First-principles data

- Mn3O4 (No. 141): DFT-HSE06 calculated direct band gap 2.95 eV, ρ 4.83 g/cm³; vs expt.: density = 4.856 g/cm³ (hausmannite)
- ScSeBr (No. 11): HSE06+D3 calculated direct band gap 2.93 eV, ρ 4.45 g/cm³, energy relative to the most stable decomposition products 57 meV per atom
- KAu2Bi (P4/nmm): DFT-HSE06 calculated direct band gap 1.19 eV
- VReCl6 (No. 162): r2SCANh calculated direct band gap 1.31 eV, ρ 3.56 g/cm³
- Y4Zr3O12 (No. 1): DFT-r2SCAN calculated direct band gap 4.69 eV
- SnP2S6 (No. 146): HSE06+D3 calculated direct band gap 2.44 eV, ρ 3.20 g/cm³, energy relative to the most stable decomposition products -45 meV per atom
- Gd3NCl6 (No. 8): r2SCAN+rVV10 calculated direct band gap 2.64 eV
- CdB21N21 (No. 174): DFT-HSE06 calculated direct band gap 4.18 eV
- La2GeI2 (R-3m): DFT-HSE06 calculated direct band gap 0.73 eV
- BaSF (No. 64): DFT-HSE06 calculated direct band gap 3.37 eV; vs expt.: BaSF (C2/m): band gap = 2.7 eV (optical reflectance)
- CdMoF6 (No. 148): r2SCAN+U calculated direct band gap 1.91 eV
- SnWO4 (No. 88): DFT-r2SCAN calculated direct band gap 2.70 eV; vs expt.: SnWO4 (β, P213): optical gap = 2.91 eV (powder, microcubes)
- ScTiNbO6 (P42): DFT-HSE06 calculated direct band gap 3.99 eV
- CdAlPS (No. 24): r2SCANh calculated direct band gap 2.78 eV, ρ 3.74 g/cm³, energy relative to the most stable decomposition products 22 meV per atom
- HIO3 (No. 19): r2SCAN+D4 calculated direct band gap 3.72 eV
- CsBiScF7 (No. 63): DFT-HSE06 calculated direct band gap 6.61 eV, calculated E_gap with SO coupling 5.44 eV, ρ 4.97 g/cm³, energy relative to the most stable decomposition products 15 meV per atom
- Hg2CdO2(SO4) (P-1): DFT-PBE calculated direct band gap 1.57 eV
- Cs3PdF5 (Pnma): DFT-HSE06 calculated direct band gap 4.17 eV
- K3Cu3Sb2 (No. 166): DFT-HSE06 calculated direct band gap 1.82 eV
- Ra2SnCl6 (P31m): DFT-HSE06 calculated direct band gap 5.12 eV
- Na2AuAs (No. 63): DFT-HSE06 calculated direct band gap 0.82 eV
- Rb2SrP4O12 (No. 82): DFT-HSE06 calculated direct band gap 7.51 eV, ρ 3.11 g/cm³, energy relative to the most stable decomposition products -11 meV per atom
- Cs2FeO3 (Cmcm): r2SCAN+U calculated direct band gap 0.59 eV
- LuSeBr (No. 59): DFT-HSE06 calculated direct band gap 3.12 eV
- Be2GaO4H (No. 164), NSP calculation: r2SCAN+rVV10 calculated direct band gap 6.08 eV
- GaPO3 (No. 4): DFT-HSE06 calculated direct band gap 2.06 eV
- RaGa2Te4 (No. 82): DFT-HSE06 calculated direct band gap 2.38 eV
- ScAlCO (P63mc): DFT-r2SCAN calculated direct band gap 2.68 eV
- InTe (No. 160): DFT-HSE06 calculated direct band gap 1.02 eV; vs expt.: InTe (tetragonal TlSe-type, I4/mcm): band gap = 0.4 eV (77 K, scanning tunnelling spectroscopy)
- Be(SeCN)2 (No. 43): DFT-HSE06 calculated direct band gap 4.50 eV
- Sr2UZrO6 (No. 14): r2SCAN+U calculated direct band gap 1.71 eV
- RbMgHfF7 (No. 63): DFT-HSE06 calculated direct band gap 9.16 eV